| formula | symmetry | case | observed | theory | volume [Å^3/atom] |
|---|---|---|---|---|---|
| AlAs | - | - | volume = 22.67 Å³/atom (diffraction) | CHGNet 0.3.0 (machine-learned potential) | 24 |
| Cs2S | P42/mnm, no. 136 | treated as non-magnetic | Cs2S (Pnma): volume = 39.93 Å³/atom (diffraction) | r²SCAN+rVV10 | 53 |
| Ge2H3ICl2 | P1, no. 1 | - | - | rev-vdW-DF2 | 23 |
| karrooite (MgTi2O5) | Cmcm | - | volume = 11.37 Å³/atom (diffraction) | r²SCAN+rVV10 | 11 |
| CoRh9 | C2/m, no. 12 | - | - | DFT-PBE | 14 |
| TaHS | P-3m1, no. 164 | - | - | DFT (r2SCAN) | 14 |
| SrAuSF | Cmme, no. 67 | - | - | r²SCAN+rVV10 | 19 |
| BaPtSb | P-6m2, no. 187 | - | - | DFT (r2SCAN) | 30 |
| Ru3Ni | P-6m2, no. 187 | - | - | DFT (r2SCAN) | 13 |
| Li2CAs2 | I4/mmm, no. 139 | - | - | WC | 27 |
| HfNb2C3 | P-3m1, no. 164 | - | - | DFT-PBEsol | 11 |
| RbUO3 | Pm-3m, no. 221 | - | volume = 16.15 Å³/atom (diffraction) | DFT-PBE | 17 |